Computed values

1. In$_2$CuPd (P4/mmm, no. 123): PET-OMat-S (machine-learned potential) minimum optical phonon frequency ω$_{min}$ at the Γ point (imaginary modes negative) 81.99 cm⁻¹
2. Y$_4$Te$_2$SeS (P2/m, no. 10): r²SCAN+rVV10 unscreened Drude ħω_p 2.52 eV, lowest bare plasma energy over all polarisations 1.48 eV, lowest bulk plasmon energy 16.52 eV, Q$_{LSP}$ (−ε′/ε″) at 633 nm 0.20, percentage of solar radiation absorbed by an opaque slab 49 %, T$_{vis}$ of a 10 nm film 47 %
3. CdSc2Zr (P4/mmm): BEEF-vdW DOS within ~0.2 eV of E$_F$ 1.108 states/eV per atom, mean Fermi speed 2.293 10⁵ m/s
4. Hf$_3$Lu$_4$O$_{12}$ (P$\bar{1}$, no. 2), Hf interstitial: r²SCAN with HSE06 band edges trap level E$_t$ − E$_v$ (+3/+4) 3.93 eV, trap depth E$_c$ − E$_t$ (+3/+4) 2.27 eV, trap level E$_t$ − E$_v$ (+2/+3) 4.00 eV, trap depth E$_c$ − E$_t$ (+2/+3) 2.20 eV
5. Cu2F5 (P-1): DFT (r2SCAN) elastic stiffness C45 19.4 GPa, elastic stiffness C46 -2.8 GPa, elastic stiffness C56 -3.0 GPa
6. MoTl$_2$RbBr$_8$ (P2/m, no. 10): r²SCAN+U+rVV10 Tl-site μ$_{spin}$ magnitude (incl. SOC) 0.18 Bohr magnetons, Mo-site μ$_{spin}$ magnitude (incl. SOC) 2.15 Bohr magnetons
7. PuBiRb$_2$Te$_4$ (P2/m, no. 10): r²SCAN+rVV10 ΔH$_f$ -1.09 eV/atom
8. Ag$_3$Pt$_2$ (P2/m, no. 10), neutral C interstitial, 40-atom host supercell: r²SCAN+SOC DOS within ~0.4 eV of E$_F$ 0.412 states/eV per atom
9. Y2FeGe4 (Amm2): DFT (r2SCAN) shear modulus G 48.6 GPa, elastic modulus 122 GPa, Poisson coefficient 0.25, density ρ 6.32 g cm⁻³, hydrostatic bulk modulus 81.6 GPa, universal anisotropy 0.32
10. Al$_2$Fe$_9$V (P4/mmm, no. 123): r²SCAN + spin-orbit coupling magnetic anisotropy constant K -0.59 MJ/m³, E$_{MCA}$ -0.053 meV per magnetic atom, net spin magnetization 1.55 T
11. AuGeAs (C2, no. 5), T = 600 K: DFT (r2SCAN) frequency at which the normalised accumulated lattice thermal conductivity reaches 50% 41 cm⁻¹, frequency at which the normalised accumulated lattice thermal conductivity reaches 90% 82 cm⁻¹
12. CoB (Pnma): DFT (r2SCAN) Co RMS displacement per axis at 298 K 0.054 Å, B RMS displacement per axis at 298 K 0.063 Å
13. C$_6$H$_8$N$_2$O$_2$ (P2$_1$/c, no. 14), -1.2% (001) biaxial strain: optB88-vdW computed bandgap 2.14 eV
14. Cu$_2$Ge$_3$O$_8$(100) surface (C2/m, no. 12), thickness t = 4.8 Å: DFT-PBEsol (remark: not the ground state) maximum local spin moment 0.548 Bohr magnetons
15. W2AlSi (P4mm): DFT (r2SCAN) unscreened Drude ħω_p 3.84 eV, lowest bare plasma energy over all polarisations 2.01 eV, lowest bulk plasmon energy 22.87 eV, percentage of solar radiation absorbed by an opaque slab 50 %, T$_{vis}$ of a 10 nm film 19 %, bandwidth of hyperbolic dispersion 0.22 eV
16. Sn$_2$ZnBeAs$_4$ (I$\bar{4}$, no. 82), C incorporated on the As sublattice: a hydrogen-like model (on r²SCAN's band mass) (remark: a hydrogen-like estimate) acceptor transition level relative to the valence band maximum 0.03 eV, deepest defect transition level, from the nearer of the VBM and CBM 0.03 eV
17. PdCeCsCl$_6$ (C2, no. 5): hybrid DFT (HSE06) computed bandgap 2.77 eV
18. C$_{12}$H$_9$Cl$_2$N$_5$OZn$_2$ (C2/c, no. 15): r²SCAN+rVV10 E_above_hull 196 meV per atom, cohesive energy 4.96 eV/atom, density ρ 2.07 g cm⁻³
19. Fe2AlB2 (Cmmm): DFT-PBEsol current-weighted MFP at 300 K 5.8 nm, conductivity spin polarization (σ$_{maj}$ − σ$_{min}$)/(σ$_{maj}$ + σ$_{min}$) 81 %
20. Ga$_5$Ru$_2$La (Immm, no. 71): DFT (r2SCAN) bandwidth of hyperbolic dispersion 0.00 eV, average interband dielectric loss factor ε″ over the 800–2500 nm band 39
21. MgNi3C (Pm-3m): DFT (r2SCAN) Drude plasma frequency 3.51 eV, root mean square (RMS) electron velocity on the Fermi surface 2.08 ×10⁵ m/s, ρλ 12.0 ×10⁻¹⁶ Ω m², spin polarisation of the current 12 %; vs lab value: plasma energy 2.11 eV (polycrystal, 300 K, Drude-Lorentz fit to infrared conductivity)
22. Fe$_2$Lu$_2$O$_7$ (Fd$\bar{3}$m, no. 227): r²SCAN+U density of states at the Fermi energy 0.18 per eV per atom
23. Hg7Se6Te (R3m), at 1 GPa: DFT (r2SCAN) ΔV/V -1.959 %
24. Al$_4$Ga$_3$Ti$_2$ (C2/m, no. 12): DFT (r2SCAN) Ti 3d PDOS at E$_F$ (states/eV/Ti atom) 1.12, Ga 4s PDOS at E$_F$ (states/eV/Ga atom) 0.021, Ga 4p PDOS at E$_F$ (states/eV/Ga atom) 0.15, Al 3p PDOS at E$_F$ (states/eV/Al atom) 0.15
25. HgTlBr$_3$ (P2$_1$/m, no. 11): r²SCAN+rVV10 mean Bader effective charge Q$_B$ of Tl 0.71 e, mean Bader effective charge Q$_B$ of Hg 0.72 e, mean Bader effective charge Q$_B$ of Br -0.48 e
26. CoFe$_4$B$_2$P (I4/mcm, no. 140): r²SCAN + spin-orbit coupling net spin magnetization 1.44 T; vs lab value: CoFe4B2P (alloy, tetragonal Cr5B3 type, I4/mcm): saturation moment per atom 0.8387 μB (5 K, SQUID magnetometry)
27. Sn$_6$Se$_5$S (C2/m, no. 12): r²SCAN+rVV10 interband contribution to ε$_2$ at 3 eV 18, interband contribution to ε$_2$ at 5 eV 4.4
28. Sr$_3$Si$_2$P$_4$ (C2/c, no. 15): r²SCAN+rVV10 elastic stiffness C11 106 GPa, elastic stiffness C12 42.9 GPa, elastic stiffness C13 20.2 GPa, elastic stiffness C22 104 GPa, elastic stiffness C23 17.2 GPa, elastic stiffness C33 115 GPa
29. MgSc$_3$Y$_4$ (P$\bar{6}$m2, no. 187): DFT-PBEsol V/N 27.3 A^3/atom
30. InHg$_2$CuTe$_4$ (Cm, no. 8), +3.6% (010) biaxial strain: DFT (r2SCAN) minimum optical phonon frequency ω$_{min}$ at the Γ point (imaginary modes negative) 21.76 cm⁻¹
31. Tl2Hg3S4 (C2/c): r²SCAN+rVV10 B/G 1.96, compressional wave velocity 2.38 km s⁻¹, v$_t$ 1.31 km s⁻¹, average speed of sound 1.46 km s⁻¹, T$_D$ 148 K, minimum lattice thermal conductivity 0.32 W/m-K
32. PdTi$_3$N (Imma, no. 74): DFT (r2SCAN) shear modulus G 84.1 GPa, elastic modulus 221 GPa, Poisson coefficient 0.31, density ρ 6.41 g cm⁻³, hydrostatic bulk modulus 196 GPa